Calculated properties

Crystal & Space group & System & experiment & Method & Remark & Result \\
\hline
NSe₂O & P1̄ & - & - & rVV10 & - & lowest optical phonon at the zone centre (negative if imaginary) 39.79 cm⁻¹ \\
GaMgLi₂ & Fm3̄m & - & - & PBEsol & - & lowest optical phonon at the zone centre (negative if imaginary) 151.7 cm⁻¹; electron-phonon coupling constant λ 0.456; electrons' mean free path at 300 K 10.35 nm \\
titanium dioxide-B & - & uniaxially strained by +1.5% along [001] & unstrained TiO2 (P42/mnm): electronic permittivity 6.34 (average over crystal directions); unstrained TiO2 (anatase, I41/amd): refractive index 2.5 (visible light, approximate average value) & PBEsol & - & lowest optical phonon at the zone centre (negative if imaginary) 127.9 cm⁻¹; mean electronic relative permittivity 6.055; long-wavelength refractive index (mean over directions) 2.461 \\
AlScY₂O₆ & R3̄ & - & - & LDA & - & lowest optical phonon at the zone centre (negative if imaginary) 116.9 cm⁻¹ \\
Pt₂LuSi₂ & I4/mmm & constrained to the LuCr₂Si₂ lattice & - & HSE06 & - & lowest optical phonon at the zone centre (negative if imaginary) -28.32 cm⁻¹ \\
Heusler AlCo₂Ti & Fm3̄m & uniaxially strained by -1% along [110] & - & PBEsol & - & lowest optical phonon at the zone centre (negative if imaginary) 223.8 cm⁻¹ \\
PdAg₂S₂ & Cmc2₁ & constrained to the Na₂PdS₂ lattice & - & PBEsol & - & lowest optical phonon at the zone centre (negative if imaginary) -34.14 cm⁻¹ \\
ScInN2 & R3m & - & - & MACE-MPA-0 (machine-learned potential) & - & lowest optical phonon at the zone centre (negative if imaginary) 65.69 cm⁻¹ \\
WCs₃O₃F₃ & R3 & - & - & r2SCAN+D3(BJ) & - & lowest optical phonon at the zone centre (negative if imaginary) 39.83 cm⁻¹; mean electronic relative permittivity 2.621; long-wavelength refractive index (mean over directions) 1.619; birefringence (extraordinary less ordinary index) -0.056 \\
GaCoRuTi & F4̄3m & under an applied pressure of 2 GPa & - & HSE06 & - & lowest optical phonon at the zone centre (negative if imaginary) 235.7 cm⁻¹ \\
orthorhombic zinc germanium nitride & Pna2₁ & (001) biaxial strain, ε = +1.5% & ZnGeN2 (Pna21): refractive index 2.46 (film, at 632.8 nm, along c, ellipsometry) & PBEsol & - & lowest optical phonon at the zone centre (negative if imaginary) 126.0 cm⁻¹; mean electronic relative permittivity 6.163; long-wavelength refractive index (mean over directions) 2.482 \\
Zr₂Si₂TeSe & P4mm & (110) biaxial strain, ε∥ = +2%, ε⊥ = 0 & - & r2SCAN & - & lowest optical phonon at the zone centre (negative if imaginary) 77.62 cm⁻¹ \\
FeCeGe₃ & I4mm & under an applied pressure of 7.5 GPa & - & HSE06 & - & lowest optical phonon at the zone centre (negative if imaginary) 117.8 cm⁻¹ \\
Cu₃SrO₄ & Cmmm & uniaxially strained by -0.5% along [010] & - & PBEsol & doubtful & lowest optical phonon at the zone centre (negative if imaginary) 123.5 cm⁻¹ \\
AuAgLi₆O₂ & P6̄m2 & - & - & PBEsol & - & lowest optical phonon at the zone centre (negative if imaginary) -49.92 cm⁻¹ \\
CdZnP₄ & Pc & +3% shear, axes [010] and [001] & - & r2SCAN & - & lowest optical phonon at the zone centre (negative if imaginary) 67.58 cm⁻¹; mean electronic relative permittivity 8.968; long-wavelength refractive index (mean over directions) 2.995 \\